{"formula": "Ga2Se5", "sg": "I4/m, tetragonal", "xc": "DFT (LDA)", "atomic volume [A^3/atom]": 23.3}
{"formula": "La3CeO4Se3", "sg": "Amm2, orthorhombic", "xc": "DFT-r2SCAN", "La 5d PDOS per atom integrated over occupied states": 1.2, "band center ε_5d − EF of occupied La states [eV]": -4.87, "La 4f PDOS per atom integrated over occupied states": 0.2, "band center ε_4f − EF of occupied La states [eV]": -4.12, "Ce 5d PDOS per atom integrated over occupied states": 1.3, "band center ε_5d − EF of occupied Ce states [eV]": -4.86}
{"formula": "Sr2CrPt3As4", "sg": "P-4m2", "xc": "DFT-r2SCAN", "mean Sr Bader volume [Å^3]": 17.9, "mean Cr Bader volume [Å^3]": 14.1, "mean Pt Bader volume [Å^3]": 23.4, "mean As Bader volume [Å^3]": 20.1}
{"formula": "Ba3Dy2P4S16", "sg": "Pbcn", "case": "on the r2SCAN structure", "xc": "PBEsol-1/2", "remark": "4f levels left out", "calculated energy band gap [eV]": 2.98}
{"formula": "sulvanite Cu3VS4", "case": "Cu-on-vanadium antisite", "xc": "DFT-HSE06", "transition level ε(1-/0) measured from the VBM [eV]": 0.61, "transition level ε(1-/0) measured down from the CBM [eV]": 1.42, "transition level ε(2-/1-) measured from the VBM [eV]": 1.86, "transition level ε(2-/1-) measured down from the CBM [eV]": 0.17}
{"formula": "AgVOF4", "sg": "P2_1/c, monoclinic", "case": "conduction-band electrons", "xc": "r2SCAN+SOC", "remark": "The undoped crystal's own electrons and holes change the coefficient by 10 μV/K or more up to 10¹⁸ per cm³ at 900 K, and the second set's often at heavier doping and lower temperature too. Those values hang on the gap, and on giving electrons and holes the same relaxation time. r2SCAN usually makes a gap too narrow. HSE06 gives these bands a gap of 3.22 eV; The electrons are so heavy that they may hop rather than move in bands, which the calculation assumes", "thermoelectric power at 600 K and a carrier density of 1e+18 cm⁻³ [uV/K]": -860, "thermoelectric power at 600 K and a carrier density of 1e+19 cm⁻³ [uV/K]": -662, "thermoelectric power at 600 K and a carrier density of 1e+20 cm⁻³ [uV/K]": -463, "thermoelectric power at 600 K and a carrier density of 1e+21 cm⁻³ [uV/K]": -262}
{"formula": "Cu3ZnV4O14", "sg": "P1, triclinic", "xc": "r2SCAN+U", "magnetization M [μ_B/atom]": 0.05}
{"formula": "corundum Al2O3", "case": "migration of the He interstitial, net charge 0", "xc": "RPA+ on r2SCAN's orbitals", "remark": "this method missed its lab check", "migration barrier in all three dimensions [eV]": 2.39}
{"formula": "BaPd2S4", "sg": "P2_1/m, monoclinic", "case": "Pd monovacancy, crystallographic site 2e, x/a = 0.52, y/b = 0.25, z/c = 0.01", "xc": "r2SCAN with HSE06 band edges", "remark": "further charges may be stable", "dFC (electron capture, initial charge state 0) [eV]": 0.18, "mean phonon energy of the q → q − 1 electron-capture transition with q = 0 [meV]": 19, "Huang–Rhys factor (lower bound) for electron capture in the 0 charge state": 9.7, "free-to-bound emission linewidth at 300 K (electron capture in charge state 0) [eV]": 0.23}
{"formula": "ordered Zr0.5Ti0.5Sb0.5As0.5", "sg": "P-3m1, trigonal", "xc": "DFT-r2SCAN", "magnitude of e²qQ/h at the Ti site [MHz]": 7.55, "highest NQR transition frequency for Ti [MHz]": 1.62, "main component Vzz of the EFG tensor at Sb [×10²¹ V/m²]": -4.71, "quadrupole asymmetry parameter for antimony": 0.00, "magnitude of e²qQ/h at the Sb site [MHz]": 61.9, "highest NQR transition frequency for Sb [MHz]": 18.6}
{"formula": "MgFe3Cr2V(PO4)6", "sg": "P1, triclinic", "xc": "r2SCAN+U", "ΔE_hull [meV/atom]": 99, "D_calc [g/cm^3]": 3.40}
{"formula": "Tl5Sb2Br12", "sg": "C2/m, monoclinic", "case": "antimony-121 Mössbauer spectra", "xc": "r2SCAN+rVV10", "antimony isomer shift referenced to InSb [mm/s]": -9.70, "Sb quadrupole interaction eQV_zz [mm/s]": 4.84, "main component Vzz of the EFG tensor at Sb [×10²¹ V/m²]": -11.0, "quadrupole asymmetry parameter for antimony": 0.21}
{"formula": "Ta4Ru5Al", "sg": "P4/mmm, tetragonal", "xc": "DFT-r2SCAN", "Ta 5d PDOS per atom integrated over occupied states": 3.7, "band center ε_5d − EF of occupied Ta states [eV]": -3.60, "Ru 4d PDOS per atom integrated over occupied states": 7.3, "band center ε_4d − EF of occupied Ru states [eV]": -3.43, "Al 3p PDOS per atom integrated over occupied states": 2.2, "band center ε_3p − EF of occupied Al states [eV]": -4.21}
{"formula": "(111) ZnIr2S4 surface", "sg": "Fd-3m, cubic", "case": "terminated by half a plane of Ir, with Zn beneath, from the bulk band edges", "xc": "DFT-HSE06", "surface IP [eV]": 5.18}
{"formula": "(010) LiMnF4 surface", "sg": "P2_1/c, monoclinic", "case": "film thickness 7.0 Å", "xc": "DFT-HSE06", "magnetization M [μ_B/atom]": 0.67}
{"formula": "Dy2HfS5", "sg": "Pnma", "xc": "DFT-r2SCAN", "max. phonon frequency [cm-1]": 368, "maximum ωLO(Γ) [cm-1]": 368, "average phonon frequency [cm-1]": 200, "TD derived from the average phonon frequency [K]": 383, "largest gap in the vibrational density of states (VDOS) [cm-1]": 0, "ZPE [meV/atom]": 37.1}
{"formula": "Hf6ZnIn", "sg": "P4/mmm", "xc": "DFT-r2SCAN", "atomic volume [A^3/atom]": 20.6}
{"formula": "(10-17) LiTbSe2 surface", "sg": "R-3m, rhombohedral", "case": "terminated by half a plane of Li, with Se beneath, from the bulk band edges", "xc": "DFT-r2SCAN", "remark": "4f levels left out", "surface IP [eV]": 5.22}
{"formula": "ScTaO4", "sg": "P21/c", "case": "at 600 K", "xc": "DFT-r2SCAN", "grain-interior phonon thermal conductivity parallel to a at 100 nm grain size [W/(m·K)]": 3.0, "lattice contribution to the thermal conductivity along b within one grain of size 100 nm [W/(m·K)]": 3.5, "intragranular κ_lat along the c axis (grain size 100 nm) [W/(m·K)]": 4.6}
{"formula": "CsK2Ho(PO4)2", "sg": "P-3m1", "case": "Ba on Cs's site, in the growth that favours it most", "xc": "r2SCAN with HSE06 band edges", "formation energy with the Fermi level at midgap [eV]": 0.47}
{"formula": "MgMn(CO3)2", "sg": "R-3, rhombohedral", "xc": "GW (G₀W₀@r2SCAN)", "calculated energy band gap [eV]": 6.99}
{"formula": "VWCrMn", "sg": "F-43m, cubic", "xc": "DFT-r2SCAN", "atomic volume [A^3/atom]": 12.9}
{"formula": "AgMnIn4S8", "sg": "R3m, rhombohedral", "case": "calculated at 300 K", "xc": "DFT-r2SCAN", "50% quantile of the κL-weighted phonon frequency distribution [cm-1]": 28, "90% quantile of the κL-weighted phonon frequency distribution [cm-1]": 99}
{"formula": "CuInTe2", "sg": "I-42d", "xc": "r2SCAN+rVV10", "K/μ": 2.40, "longitudinal speed of sound [km/s]": 3.66, "sound velocity vT (shear mode) [km/s]": 1.89, "average sound velocity [km/s]": 2.12, "Debye temperature [K]": 204, "κ_min [W/(m·K)]": 0.43, "experiment": "longitudinal speed of sound = 3.516 km/s (polycrystal, 295 K, ultrasonic pulse-echo), transverse speed of sound = 1.85 km/s (at room temperature, by ultrasonic pulse-echo, on a polycrystal), mean speed of sound = 2.072 km/s (polycrystal, 295 K, Debye average of ultrasonic pulse-echo speeds), Debye temperature = 195 K (chalcopyrite)"}
{"formula": "SrNiGe3", "sg": "I4mm, tetragonal", "xc": "DFT-r2SCAN", "magnitude of e²qQ/h at the Ni site [MHz]": 8.23, "highest NQR transition frequency for Ni [MHz]": 4.11}
{"formula": "Mg3BN3", "sg": "P63/m", "xc": "DFT-r2SCAN", "energy separation between the two highest valence bands [eV]": 0.09}
{"formula": "ordered Cd0.75Zn0.25Se0.25Te0.75", "sg": "R3m, rhombohedral", "case": "(10-10) plane strained biaxially by -1.5%", "xc": "DFT-r2SCAN", "E(ε) − E(0) [meV/atom]": 3.215, "mean in-plane stress (negative in compression) [GPa]": -1.081}
{"formula": "SrFe2Se4", "sg": "I4/m, tetragonal", "case": "(001) plane strained biaxially by +2.4%", "xc": "DFT-r2SCAN", "magnetization M [μ_B/atom]": 0.86}
{"formula": "InHf2ZrS6", "sg": "Cm, monoclinic", "xc": "r2SCAN+rVV10", "heat of formation [eV per atom]": -1.60}
{"formula": "TaON", "sg": "C2/m, monoclinic", "case": "Ta interstitial, optimal growth conditions for forming the defect", "xc": "r2SCAN with HSE06 band edges", "remark": "further charges may be stable", "E_form at the VBM (q = +5) [eV]": -8.78, "E_form at the VBM (q = +4) [eV]": -6.32, "E_form at the VBM (q = +3) [eV]": -4.01, "E_form at the VBM (q = +2) [eV]": -1.10, "E_form at the VBM (q = +1) [eV]": 1.90}
{"formula": "Sc2Zr2Zn", "sg": "I4/mmm", "xc": "DFT-r2SCAN", "maximum ρλ over the transport axes [×10⁻¹⁶ Ω m²]": 37.5}
{"formula": "YPdF7", "sg": "P2_1/c, monoclinic", "xc": "r2SCAN shifted to the HSE06 gap", "n(589 nm) nearly ⊥ ab": 1.71, "RI at 589 nm (along b)": 1.71, "refractive index n at 7° from [100] (λ = 589 nm)": 1.73}